Simulation summary

We ran DFT-HSE06 on Ta₂ZrHfSi₂ (space group I4mm) and found that its elastic constant C33 is 359.2 GPa, its elastic constant C44 is 98.56 GPa and its Poisson's ratio (Hill average) is 0.296. When P-62m Yb3Si5(10-10) on Fm-3m Li2S(111) is calculated with r2SCAN+rVV10 with HSE06 band edges (remark: this method failed a lab check: a barrier's change between two metals on one substrate), the electron barrier is 2.31 eV and the hole barrier is 2.02 eV. When a neutral V(Ag) center (site 2 of 4) in Ag₇Au₄Sb (space group C2/m) (36-atom simulation cell, with respect to the elemental phases) is calculated with DFT-r2SCAN, the defect formation energy is 0.66 eV. When CuSi₃₅C₃₆ (space group P3m1) is calculated with DFT-r2SCAN, the shear modulus is 191 GPa and the Young's modulus is 447 GPa. We ran DFT-r2SCAN on GaCa₂SbO₆ (space group P2₁/c) (at a temperature of 600 K) and found that its lattice thermal conductivity (a) is 3.5 W/(m K), its lattice thermal conductivity (b) is 3.4 W/(m K) and its lattice thermal conductivity (c) is 3.7 W/(m K). We ran DFT-r2SCAN on Ba2Mg2Al15 (space group R-3m) and found that its wavelength (dip in reflectance) is 560 nm and its reflectance (dip in reflectance) is 76 %. When the sulvanite-type copper vanadium telluride (111) surface (space group P-43m) is calculated with r2SCAN+rVV10 (remark: may be polar), the surface energy is 0.69 J/m2. When Zn₃Cd₂S₂Se₃ (space group R3m) (+2% isotropic strain within the (11-20) plane) is calculated with r2SCAN+D4, the energy relative to the unstrained cell is 6.516 meV/atom and the mean in-plane stress, positive in tension is 2.209 GPa. We ran DFT-r2SCAN on K₃Cs₃As₂ (space group R-3m) and found that its density is 2.672 g/cm³, its mean distance to the nearest neighbour is 3.458 Å, its lattice constant a is 7.181 Å, its lattice constant c is 27.80 Å and its mean distance from K to its 2 nearest neighbours is 3.246 Å. We ran DFT-r2SCAN on SnCu₅ (space group Cmmm) and found that its interband ε2 (0.5 eV) is 72, its interband ε2 (0.75 eV) is 25, its interband ε2 (1 eV) is 18, its interband ε2 (1.25 eV) is 7.9, its interband ε2 (1.5 eV) is 5.5 and its interband ε2 (2 eV) is 6.8. When W₃VNi₄O₁₆ (space group P2) is calculated with DFT-r2SCAN, the net moment is 0.29 μB/atom. We ran r2SCAN+rVV10 on SbOBr (space group C2/m) and found that its energy above hull is 7 meV/atom, its cohesive energy is 3.50 eV/atom, its density is 5.10 g/cm³ and its formation energy with spin-orbit coupling is -1.114 eV/atom. We ran r2SCAN+rVV10 on HfO₂(110) [Fm-3m] (distorted by relaxation) deposited on Fe(110) [Im-3m] (remark: this method missed its lab check) and found that its static permittivity of the film's bulk crystal along the normal is 31.9 and its electronic permittivity of the film's bulk crystal along the normal is 4.93. When the RuTaP (001) surface (space group Pnma) (terminated by Ru over P) is calculated with DFT-r2SCAN, the tensile surface stress averaged over directions is 3.8 N/m. When TaTl₂F₇ (space group C2/c) is calculated with DFT-r2SCAN, the energy of formation is -2.96 eV/atom. We ran DFT-HSE06 on the (In(Zn) + N(O)) complex in B4 zinc oxide and found that its transition level above valence band (+1/0) is 0.58 eV and its transition level below conduction band (+1/0) is 1.95 eV. When In₂Zn₂CsF₇ (space group R32) is calculated with DFT-r2SCAN, the mean Bader basin volume (Cs) is 38.2 Å³, the mean Bader basin volume (Zn) is 11.8 Å³, the mean Bader basin volume (In) is 32.6 Å³ and the mean Bader basin volume (F) is 16.8 Å³. When CuLaTe₂ (space group P2₁/c) is calculated with an optimally tuned hybrid with spin-orbit coupling, the calculated band gap is 1.06 eV. We ran PBEsol+DMFT on Ni₂LaP₂ (space group I4/mmm) and found that its largest lasting moment of a d shell in the paramagnet is 0.048 μB, its largest instantaneous moment of a d shell is 0.983 μB and its mass enhancement of the quasiparticles is 1.178. We ran DFT-r2SCAN on Sc₆As₂P₃S (space group C2/m) and found that its mean interband ε2 from 800 to 2500 nm is 4.8. When Ba₄TeSeI₂ (space group P2/m) (at a temperature of 300 K) is calculated with r2SCAN+rVV10, the median free path (heat carriers) is 27 nm, the median speed (heat carriers) is 1.7 km/s and the median lifetime (heat carriers) is 15 ps. When Co₂MgCaSi₂ (space group P-3m1) (at p = 6 GPa) is calculated with DFT-r2SCAN, the lattice constant a is 3.974 Å, the lattice constant c is 6.646 Å, the density is 4.356 g/cm³, the mean distance to the nearest neighbour is 2.453 Å, the shortest distance from Mg to its first shell of neighbours is 2.476 Å and the longest distance from Mg to its first shell of neighbours is 2.676 Å. We ran DFT-r2SCAN on Ir₂CoTi (space group P4/mmm) and found that its colour CIELAB (L*) is 81, its colour CIELAB (a*) is -1, its colour CIELAB (b*) is -5 and its colour CIELAB (C*) is 5. We ran DFT-r2SCAN on Sn₂In₄Mg₅ (space group Pbam) and found that its energy of formation is -0.09 eV/atom. We ran DFT-PBEsol on ferroelectric orthorhombic hafnium oxide and found that its volume is 11.0 Å³/atom. Measurements on HfO2 (P21/c) find a volume of 11.53 Å³/atom (diffraction). When Ga₂ZrHf (space group I4₁md) is calculated with DFT-r2SCAN, the interband ε2 (0.5 eV) is 50, the interband ε2 (0.75 eV) is 27, the interband ε2 (1 eV) is 30, the interband ε2 (1.25 eV) is 26, the interband ε2 (1.5 eV) is 25 and the interband ε2 (2 eV) is 13. When Cr₂Sr₅N₆ (space group C2/c) is calculated with DFT-r2SCAN, the bulk over shear modulus is 2.13, the longitudinal sound speed is 5.44 km/s, the transverse sound speed is 2.92 km/s, the mean sound speed is 3.26 km/s, the Debye temperature is 378 K and the minimum lattice thermal conductivity is 0.95 W/(m K). When SrSi₆N₈ (space group Imm2) is calculated with DFT-HSE06, the calculated band gap is 4.45 eV. Experiment gives it a band gap of 3.6 eV (powder, diffuse reflectance edge). We ran DFT-HSE06 on In₂Cu₂SeS₃ (space group C2) and found that its calculated band gap is 1.18 eV. In experiments on CuInSe0.5S1.5 (alloy, I-42d), the band gap is 1.33 eV (film, 295 K, optical transmission). When Ni₄La₂Si₃P (space group P4mm) is calculated with DFT-r2SCAN, the wavelength (dip in reflectance) is 720 nm and the reflectance (dip in reflectance) is 41 %. When CuPt₂Ag (space group Pmmm) is calculated with DFT-r2SCAN, the transverse speed of sound in a polycrystal is 1.597 km/s and the elastic Debye temperature is 218.7 K. When the Nb₂Ti (201) surface (space group P2₁/m) is calculated with r2SCAN+rVV10, the surface energy is 2.72 J/m2.